Computed values

formula	symmetry	system	theory	result	lab value
AlIn2P3	Imm2	-	DFT-PBEsol	lowest ω_opt(Γ) (< 0 if imaginary) 66.76 1/cm; linear CTE α_avg (300 K) 3.864 ppm/°C; Gruneisen gamma at 300 K 0.547; isobaric heat capacity Cp at T = 300 K 132.12 J/(mol K); entropy S at T = 298.15 K 171.54 J/(mol K)	-
antiperovskite NNd3Pb	-	-	PBEsol, quasi-harmonic to first order, at constant pressure, with the electrons' part, if any	constant-pressure heat capacity at 300 K calculated with PBEsol 121.0 J/(mol K)	-
CaPb3	Pm-3m	-	DFT-PBEsol	lowest ω_opt(Γ) (< 0 if imaginary) 43.50 1/cm; linear CTE α_avg (300 K) 20.93 ppm/°C; Gruneisen gamma at 300 K 1.914; isobaric heat capacity Cp at T = 300 K 102.96 J/(mol K); entropy S at T = 298.15 K 209.04 J/(mol K)	-
Lu2CSb	P63/mmc	-	PBEsol, quasi-harmonic to first order, at constant pressure, with the electrons' part, if any	constant-pressure heat capacity at 300 K calculated with PBEsol 91.6 J/(mol K)	-
BiGaO3	Pmc21	-	a learned potential, harmonic, on a structure that the potential relaxed and DFT didn't	MLIP ratio of the top to the bottom of the first phonon gap (1 if gapless) 1; zero-point energy from a machine-learned potential 60.6 meV atom⁻¹; S_vib (298 K, MLIP) 114.0 J/(mol K)	-
Hf3NSi	Cmcm	-	PBEsol, quasi-harmonic to first order, at constant pressure, with the electrons' part, if any	constant-pressure heat capacity at 300 K calculated with PBEsol 110.5 J/(mol K)	-
F3SrTl	P4/nmm	-	a learned potential, harmonic, at constant volume, on a structure that the potential relaxed and DFT didn't	harmonic heat capacity at 298 K by a learned potential 115.0 J/(mol K)	-
oP10-B4Cr	-	-	PBEsol, quasi-harmonic to first order, at constant pressure	constant-pressure heat capacity at 300 K calculated with PBEsol 70.5 J/(mol K)	-
Cu2LuSi2	I4/mmm	-	PET-OMAD-S (machine-learned potential)	lowest ω_opt(Γ) (< 0 if imaginary) 88.34 1/cm; linear CTE α_avg (300 K) 9.928 ppm/°C; Gruneisen gamma at 300 K 1.387; isobaric heat capacity Cp at T = 300 K 114.20 J/(mol K); entropy S at T = 298.15 K 155.00 J/(mol K)	-
F2Lu2O4Th	P-3m1	element: Th	PBEsol, harmonic, at constant volume	isochoric heat capacity at T = 298 K from harmonic lattice dynamics (DFT-PBEsol) 186.3 J/(mol K)	-
Li2MnNiO4	I-4m2	-	r2SCAN+U, harmonic, at constant volume	vibrational heat capacity Cv at 298 K from r2SCAN+U harmonic phonons 152.8 J/(mol K)	-
LaO3Sc	P-6m2	-	DFT-PBEsol	entropy S at T = 298.15 K 113.95 J/(mol K); mean clamped-ion dielectric constant 4.006; zero-frequency electronic refractive index (directional average) 2.002	LaO3Sc (Pnma): refractive index = 2.11 (film, ellipsometry at 400 nm)
K6CaTeSe3	P63mc	element: K	r2SCAN+rVV10, harmonic	upper-to-lower edge frequency ratio of the lowest phonon band gap (r2SCAN, 1 if no gap) 1.17; r2SCAN ZPE 20.2 meV atom⁻¹; S_vib(298 K, r2SCAN) 490 J/(mol K); r2SCAN K-projected mean phonon frequency ⟨ω⟩ 104 1/cm; average K force constant (r2SCAN+vdW) 28 N/m; RMS displacement of K along one axis at 0 K (r2SCAN) 0.07 Å	-
AgKS	P-6m2	element: K	r2SCAN, harmonic	upper-to-lower edge frequency ratio of the lowest phonon band gap (r2SCAN, 1 if no gap) 1.07; r2SCAN ZPE 24.4 meV atom⁻¹; S_vib(298 K, r2SCAN) 122.7 J/(mol K); r2SCAN K-projected mean phonon frequency ⟨ω⟩ 112 1/cm; K-sublattice mean force constant at the r2SCAN level 30 N/m; RMS displacement of K along one axis at 0 K (r2SCAN) 0.0645 Å	-
w-BN	-	-	PET-OMAD-S (machine-learned potential)	linear CTE α_avg (300 K) 1.749 ppm/°C; Gruneisen gamma at 300 K 0.796; isobaric heat capacity Cp at T = 300 K 17.102 J/(mol K); entropy S at T = 298.15 K 7.280 J/(mol K)	linear thermal expansion coefficient = 2.7 10⁻⁶/K (wurtzite, 296 K), heat capacity = 16.45 J/(mol K) (w-BN, wurtzite, 298.15 K, adiabatic calorimetry); BN (phase not stated): standard entropy = 3.536 cal/(mol K) (298 K)
SbSnTa6	Pm-3	-	PET-OMAD-S (machine-learned potential)	linear CTE α_avg (300 K) 8.090 ppm/°C; Gruneisen gamma at 300 K 2.014; isobaric heat capacity Cp at T = 300 K 195.12 J/(mol K); entropy S at T = 298.15 K 303.76 J/(mol K)	-